Calculated properties

PBE0 run on ZnTiN₂ (I4̄2d, no. 122) finished: calculated electronic band gap = 3.46 eV
hybrid DFT (HSE06) run on MgCdSi₂P₄ (I4̄, no. 82), As atom occupying a Si lattice site, 2d site at (0, 0.5, 0.75) finished: (+/0) donor level above the valence band = 1.72 eV, (+/0) donor level below the conduction band = 0.39 eV, (0/-) acceptor level above the valence band = 2.03 eV, (0/-) acceptor level below the conduction band = 0.08 eV
DFT-PBEsol run on antiperovskite Ti₃AlC finished: VRH Poisson's ratio = 0.228, longitudinal sound velocity vl (polycrystalline) = 8.495 km/s, transverse wave speed cT in a polycrystalline solid = 5.040 km/s, elastic Debye temperature θD = 686.4 K [observed: Poisson's ratio = 0.25 (powder)]
HSE06+D3 run on C₂₂H₁₈B₂ (P2₁/c, no. 14) finished: volume = 9.3 Å3/atom [observed: volume = 9.31 Å³/atom (108 K, diffraction)]
DFT (r2SCAN) run on In₂Al₂N₃As (Pm, no. 6), (001)-plane biaxial strain: -3% finished: lowest optical-branch frequency at the BZ center (negative for an imaginary mode) = 56.80 cm⁻¹
DFT (r2SCAN) run on Fe₅NiSi₂ (P4̄m2, no. 115) finished: magnetic moment per atom = 1.47 Bohr magnetons per atom
r²SCAN+U run on NaMnF₄ (P2₁/c, no. 14), temp. 300 K finished: frequency at which the normalised accumulated lattice thermal conductivity for 100 nm crystallites reaches 50% = 71 cm⁻¹, frequency at which the normalised accumulated lattice thermal conductivity for 100 nm crystallites reaches 90% = 263 cm⁻¹
hybrid DFT (HSE06) run on C₂₄H₁₈CuN₂O₈ (P1̄, no. 2) finished: largest sphere-integrated Cu moment magnitude = 0.73 μ_B
r²SCAN+rVV10 run on PdCr₂Te₆ (P3̄1m, no. 162) (remark: metallic, and in good metals electrons carry most of the heat) finished: B/G = 3.16, longitudinal sound velocity = 2.80 km/s, shear-wave speed cs = 1.32 km/s, average sound velocity = 1.49 km/s, Debye temperature = 150 K, minimal lattice thermal conductivity (k_min) = 0.35 W/m-K
SevenNet-0 (machine-learned potential) run on YCuBC(100) surface (P4/nmm, no. 129), 3.5 Å thick finished: surface energy γ = 1.50 J m⁻²
DFT (r2SCAN) run on δ-Ni₃Sb finished: real dielectric function ε1(633 nm) = -4.7, imaginary relative permittivity (2nk) at 633 nm = 13
DFT (r2SCAN) run on Mg₅Al₂Sn (I4/mcm, no. 140) finished: g(EF) = 0.45 per eV per atom